Ionization energy
- thallium (Tl): 6.11 eV
- lead (Pb): 7.42 eV
- bismuth (Bi): 7.29 eV
- polonium (Po): 8.42 eV
- astatine (At): 9.32 eV
- radon (Rn): 10.75 eV
- francium (Fr): 4.07 eV
- radium (Ra): 5.28 eV
- actinium (Ac): 5.38 eV
- thorium (Th): 6.31 eV